HgCaCl4 in P4/nbm, #125 / r2SCAN+rVV10 / Brillouin figure (n⁷p²/ρv)_max: 159 10⁻⁹ m² s/kg / orientation-averaged dn/dp: 9.95 10⁻³ per GPa / maximum stress-optic coefficient: 11.64 per TPa / maximum acousto-optic figure of merit M2 for longitudinal waves: 4.34 10⁻¹⁵ s³/kg
rock-salt LiBr in Fm-3m, at 15 GPa / PET-OMAD-S (machine-learned potential) / mean atomic volume: 15.0 A^3/atom; vs measured: LiBr (Fm-3m) at ambient pressure: volume = 20.81 Å³/atom (diffraction)
GaIr3YSi in P-6m2, #187 / r2SCAN / theoretical density: 12.77 g/cm3 / energy above the convex hull of competing phases: 44 meV/atom / cohesive energy: 6.37 eV atom⁻¹ / D(EF): 0.35 per eV per atom
Zn2SeTe in P-4m2 / PET-OMAD-S (machine-learned potential) / mean atomic volume: 25.1 A^3/atom
CrLaN2 in P4/mmm, #123 / PBE / energy above the convex hull of competing phases: 23 meV/atom
caesium auride in Pm-3m, #221, (110) biaxial strain, ε = +1.6% / PBEsol / polycrystalline shear modulus in the Voigt-Reuss-Hill approximation: 7.78 GPa / Young's modulus E in the Hill approximation: 19.57 GPa / energy relative to the unstrained structure: 1.465 meV/atom / average in-plane stress (σxx + σyy)/2 (tensile > 0): 0.412 GPa / Poisson's ratio (Voigt–Reuss–Hill average): 0.258
La2AsH3 in P-3m1, #164, temperature: 300, bands: hse06, carriers: holes, doping: 19 / AMSET without the carriers' screening of phonons (r2SCAN's bands fitted to HSE06's, with spin-orbit coupling) / ratio of POP to total scattering rate for holes in the pristine crystal at T = 300 K: 76 % / 1/τ_POP (holes, pure crystal, 300 K): 19.5 per ps / thermoelectric power from AMSET for 10¹⁹ holes/cm³ at 300 K: 320 μV/K
Hg2GeSe in P-3m1, #164 / PBEsol / net magnetization: 0.00 μB per atom
barium zirconium selenide in P-1, #2 / r2SCAN+rVV10 / net magnetization: 0.00 μB per atom
NiCoMn2As2 in P-4m2, #115 / r2SCAN / enthalpy of formation: -0.33 eV atom⁻¹
LaFe2Si2 in I4/mmm / r2SCAN / theoretical density: 5.94 g/cm3 / energy above the convex hull of competing phases: 26 meV/atom / cohesive energy: 5.00 eV atom⁻¹
scandium oxyiodide in Pmmn, #59 / r2SCAN+rVV10 / enthalpy of formation: -2.81 eV atom⁻¹
NbTaNa2O6 in R3, #146, (0001) biaxial strain, ε = -0.75% / AM05 (remark: doubtful) / harmonic average of the effective mass of holes over crystal directions: 2.401 m₀
CoLiTe2 in R-3m, #166 / SCAN / density of states within about 0.2 eV of the Fermi energy: 0.221 states/eV per atom / avg. Fermi velocity vF: 2.927 10⁵ m/s
V2PN in P63/mmc, #194 / r2SCAN / maximum local moment m_max: 0.58 μB / saturation magnetisation μ_0M_s: 0.00 T / abs((N_↑ − N_↓)/(N_↑ + N_↓)) at EF: 0.0 % / ferromagnetic stabilization energy relative to the lowest competing magnetic order: -6.5 meV per magnetic atom
plumboselite (Pb3O2(SeO3)) in Cmc21 / DD-r2SCANH with spin-orbit coupling / Eg^dir − Eg (DD-r2SCANH): 0.00 eV
alpha-lithium metaaluminate / PBEsol / cell parameter a: 2.803 angstrom / c-axis length: 14.19 angstrom / theoretical density: 3.401 g/cm3 / average distance from each atom to its closest neighbor: 1.962 angstrom; vs measured: a = 2.8, c = 14.216 Å (α), density = 3.401 g/cm³ (α)
PbPt3B in P4mm, #99 / r2SCAN / enthalpy of formation: -0.19 eV atom⁻¹
lithium nickelate in I41/amd, #141 / r2SCAN+U+rVV10 / theoretical density: 4.91 g/cm3; vs measured: LiNiO2 (layered, R-3m): density = 4.8 g/cm³ (theoretical (crystallographic) density)
CuRuWTi in P4mm, #99 / r2SCAN / density of states within about 0.2 eV of the Fermi energy: 0.393 states/eV per atom / avg. Fermi velocity vF: 4.096 10⁵ m/s / free-carrier plasma energy averaged over all directions: 3.638 eV / ħω_p,ab: 4.165 eV / bare c-axis plasma frequency ωp,c: 2.242 eV / direction-averaged ρλ: 17.16 10⁻¹⁶ Ω m²
cadmium(II) chloride in Pnnm, #58 / LDA / mean atomic volume: 23.5 A^3/atom; vs measured: CdCl2 (R-3m): volume = 24.94 Å³/atom (diffraction)
Zn3STe2 in I-4m2 / PBEsol (remark: without LO-TO splitting) / highest Γ-point phonon frequency: 266 1/cm
Cs7Li2Si2O8 in P-1 / PBE / mean atomic volume: 35.0 A^3/atom
HfPtSSe3 in Pm, sheet, 1 layer / MACE-MPA-0+D3(BJ) (machine-learned potential) / cleaving energy: 0.60 J/m^2
Sc2B in R-3m, #166 / r2SCAN / theoretical density: 3.23 g/cm3 / energy above the convex hull of competing phases: 18 meV/atom / cohesive energy: 5.18 eV atom⁻¹ / D(EF): 0.55 per eV per atom
SiAs2S5 in C2, #5 / r2SCAN / theoretical density: 2.33 g/cm3 / energy above the convex hull of competing phases: 31 meV/atom / cohesive energy: 3.51 eV atom⁻¹
Mg2SrN2 in P-3m1, #164, -0.8% uniaxial deformation along [11-20] / PBEsol (remark: without LO-TO splitting) / highest Γ-point phonon frequency: 488 1/cm
Sr2BH4I3 in P3m1, #156, wavelength: 1064 / at 1064 nm, r2SCAN carried to HSE06's gap by Miller's rule / effective NLO coefficient at 1064 nm for optimised phase-matching angles: 1.28 pm/V / squared phase-matched non-linear coefficient over refractive index cubed at 1064 nm: 0.298 pm²/V² / powder SHG coefficient at 1064 nm: 1.47 pm/V / max. d_SHG (all polarizations parallel, λ = 1064 nm): 3.03 pm/V
NiWO4 in P2/c, (001) surface, 5.0 Å film / PBE / surface ionization energy: 6.57 eV
RaS·8H2O in P2, #3 / r2SCAN+rVV10 / computed smallest direct gap: 4.17 eV
Hg2Nb2O7 in Fd-3m / DD-r2SCANH with spin-orbit coupling / computed E_gap: 2.10 eV; vs measured: band gap = 1.8 eV
Al4AsPSb2 in Pm, #6, pressure: 4.5 GPa / PBE+D3(BJ) / computed direct gap Eg,dir: 0.620 eV